With r²SCAN+rVV10, we obtain for P63/mmc Ru(0001) on Fm-3m HfN(100) an ideal work of separation (W_sep) of 3.49 J m⁻², a shortest nearest-neighbor distance across the interface of 2.17 Å and a contact potential Vc of 3.01 eV.

With PBEsol, we obtain for Cu6MnO8 in Fm-3m a total magnetic moment per atom of 0.14 μB per atom.

With PBEsol, we obtain for WNb2Cr2N5 in Imm2 a total magnetic moment per atom of 0.45 μB per atom.

Calculations on N on O's site in amorphous Si2N2O (mean over sites) with HSE06 (remark: this method failed its lab check in oxides; a learned potential made the glass) yield an effective Hubbard U in charge state 0 of 0.78 eV.

With r2SCAN, we obtain for RhInGe in P-62m a Rh 4d partial density of states at the Fermi level per eV per Rh atom of 0.47, an In 5s partial density of states at the Fermi level per eV per In atom of 0.075, an In 5p partial density of states at the Fermi level per eV per In atom of 0.17, a Ge 4s partial density of states at the Fermi level per eV per Ge atom of 0.091 and a Ge 4p partial density of states at the Fermi level per eV per Ge atom of 0.31.

Calculations on La2NiSnO6 in P4/mmm with AM05 yield a computed band gap Eg of 0.00 eV.

Calculations on C12H14CuN4O5 in C2 with r²SCAN+rVV10 yield a band gap pressure coefficient of 19.9 meV/GPa, a computed band gap volume deformation potential of -0.55 eV and a B of 27.8 GPa.

With r²SCAN+U, we obtain for cubic Mn3B7O13I boracite a √⟨u²⟩ per Cartesian component for Mn at 298 K of 0.095 Å, a √⟨u²⟩ per Cartesian component for B at 298 K of 0.067 Å, a √⟨u²⟩ per Cartesian component for O at 298 K of 0.066 Å and a √⟨u²⟩ per Cartesian component for I at 298 K of 0.090 Å.

Calculations on CaY2GaN in P4/mmm with r2SCAN yield an occupation n_4d per Y atom of 1.8, a centre of gravity of the occupied Y 4d states with respect to the Fermi energy of -2.04 eV, an occupation n_4s per Ga atom of 1.3, a centre of gravity of the occupied Ga 4s states with respect to the Fermi energy of -5.75 eV, an occupation n_4p per Ga atom of 2.9 and a centre of gravity of the occupied Ga 4p states with respect to the Fermi energy of -1.09 eV.

With r²SCAN+U, we obtain for CaVMoO6 in Cc a T_Curie of 6.0 K, a T_MFA of 8.6 K, a Curie–Weiss temperature of 8.6 K, a magnon bandwidth W of 7.7 meV, a spin-wave exchange stiffness D of 17 meV Å² and an exchange stiffness of 0.06 pJ/m.

Calculations on Ba2Ti3Sb4 in Ibam (double counting: fixed, bands: r2scan, kelvin: 600) with r²SCAN+DMFT at 600 K with a fixed double counting, paramagnetic yield a PM-state E_gap (DMFT) of 0.0 eV, a maximum persistent local magnetic moment along one axis in the paramagnetic state (DMFT) of 0.70 Bohr magnetons and a largest instantaneous local magnetic moment along one axis from DMFT of 1.65 Bohr magnetons.

Calculations on CaFePoO6 in P-31c with r²SCAN+U yield an electric field gradient (EFG) Vzz at calcium nuclei of -2.02 ×10²¹ V/m², a quadrupole asymmetry parameter for calcium of 0.38, a magnitude of CQ(Ca) of 1.99 MHz, a highest NQR transition frequency for Ca of 0.421 MHz, an electric field gradient (EFG) Vzz at iron nuclei of -0.92 ×10²¹ V/m² and a quadrupole asymmetry parameter for iron of 0.76.

With HSE06, we obtain for BaCaZn2Ge2 in P-3m1 a K0 of 48 GPa.

With PBEsol, we obtain for D022 VPt3 in I4/mmm a total magnetic moment per atom of 0.12 μB per atom. As measured, VPt3 (I4/mmm) has a saturation moment per atom of 0.025 μB (4.2 K, high-field magnetization to 150 kOe).

Calculations on Ag2RuO2F4 in C2/m with r²SCAN+SOC yield a r2SCAN Eg w/ SOC of 0.89 eV.

With r2SCAN, we obtain for Ti3Cu4Ga4 in Immm a volume dependence of the magnetic moment, ∂ln m/∂ln V of 3.37 and a B of 132 GPa.

Calculations on Sr2MnMoN4 in Pmmn with HSE06 yield a computed smallest direct band-gap energy Eg,dir of 2.20 eV.

With r2SCAN, we obtain for Ba3Sr3P3ICl2 in Cm an average distance between Cl and its 6 nearest neighbours of 3.414 Å and an average distance between I and its 6 nearest neighbours of 3.495 Å.

Calculations on the 119Sn Mössbauer effect in Ca5Sn2Sb in I4/mcm with r2SCAN yield a Sn Mössbauer shift δ (w.r.t. CaSnO3 or SnO2) of 1.85 mm/s, a quadrupole splitting (QS) at the Sn site of -1.78 mm/s, an electric field gradient (EFG) Vzz at tin nuclei of 21.2 ×10²¹ V/m² and a quadrupole asymmetry parameter for tin of 0.28.

With r²SCAN+SOC, we obtain for electrons in CaSn2O5 in P-1 a maximum power factor divided by relaxation time at 300 K of 2.4 ×10¹⁰ W/(m K² s), a maximum power factor divided by relaxation time at 600 K of 6.6 ×10¹⁰ W/(m K² s) and a maximum power factor divided by relaxation time at 900 K of 12 ×10¹⁰ W/(m K² s).

Calculations on Ba2Mn(PO4)2 in P21/c with r²SCAN+U yield a stiffness matrix element C44 of 42.5 GPa, a stiffness matrix element C55 of 34.8 GPa, a stiffness matrix element C66 of 22.7 GPa, a stiffness matrix element C15 of -2.6 GPa, a stiffness matrix element C25 of 0.1 GPa and a stiffness matrix element C35 of 2.0 GPa.

Calculations on a Ge substitutional on Sn in melt-quenched amorphous SnO2 (mean over sites) with HSE06 (remark: this method failed its lab check; a learned potential made the glass; the carrier often lies away from the defect) yield an ε(+1/0) − Ev of 0.89 eV and an Ec − ε(+1/0) of 1.42 eV.

Calculations on the AlSb–GaSb heterointerface, strained to AlAs0.375Sb0.625 (001) with HSE06+SOC yield a conduction-band edge of GaSb above that of AlSb of -0.0900 eV, a valence-band edge of AlSb above that of GaSb of -0.458 eV, a computed band gap of AlSb of 1.24 eV and a computed band gap of GaSb of 0.690 eV. In the lab, the interface of GaSb with AlSb shows a conduction band offset of 0.5 eV (AlSb's edge is the higher, superlattice) and a valence band offset of 0.4 eV (in size).

With HSE06, we obtain for Dy3GaO6 in Cmc2_1 (remark: without LO-TO splitting) a highest-frequency Γ mode without LO–TO splitting of 684 1/cm.

With r2SCAN, we obtain for YRuO3 in Pnma an rms vibrational amplitude of Y in the a direction at 298 K of 0.059 Å, a √⟨u_b²⟩ of Y at 298 K of 0.074 Å, a 298 K rms displacement ⟨u_c²⟩^(1/2) of yttrium atoms of 0.070 Å, an rms vibrational amplitude of Ru in the a direction at 298 K of 0.053 Å, a √⟨u_b²⟩ of Ru at 298 K of 0.055 Å and a 298 K rms displacement ⟨u_c²⟩^(1/2) of ruthenium atoms of 0.058 Å.

With r²SCAN+rVV10, we obtain for amorphous Si49Al34Mg17 oxide (remark: a learned potential made the glass) a mean Born effective charge of aluminum of 2.72 e, a mean Born effective charge of magnesium of 2.03 e, a mean Born effective charge of oxygen of -1.69 e and a mean Born effective charge of silicon of 3.14 e.

With HISS+SOC, we obtain for Ni2Ag2SnSb in P4mm (on the lattice of Ag2Au2SnSb) a DOS near EF (about ±0.2 eV) of 0.424 states/eV per atom.

With r2SCAN, we obtain for Tl3AgCr4O14 in C2/c an E_above_hull of 0.0 meV atom⁻¹, a cohesive energy Ec of 4.43 eV atom⁻¹, a density ρ of 5.52 g/cc and a formation energy per atom including spin-orbit coupling of -1.546 eV atom⁻¹.

Calculations on Li5ReN4 in Pmmn with r2SCAN yield a bulk modulus divided by modulus of rigidity of 1.54, a longitudinal sound velocity of 5.77 km/s, a speed of sound (transverse waves) of 3.40 km/s, a mean sound velocity vm of 3.77 km/s, a Debye temperature TD of 509 K and a minimum lattice contribution to the thermal conductivity of 1.4 W/mK.

Calculations on the (2-1-13) surface of Ca3SiN3 in R-3 with r2SCAN (remark: perhaps lowered by a distortion) yield a surface energy γ of 1.08 J m⁻².

Calculations on Na4Al3Si3O12I in P-43n with r2SCAN yield an average vibrational frequency of the sodium atoms of 173 1/cm, an average vibrational frequency of the aluminum atoms of 499 1/cm, an average vibrational frequency of the silicon atoms of 604 1/cm, an average vibrational frequency of the oxygen atoms of 509 1/cm and an average vibrational frequency of the iodine atoms of 52 1/cm.

With r2SCAN, we obtain for Y5Si2Te in I4/mcm a total spin magnetic moment with spin-orbit coupling of 2.95 μB per formula unit.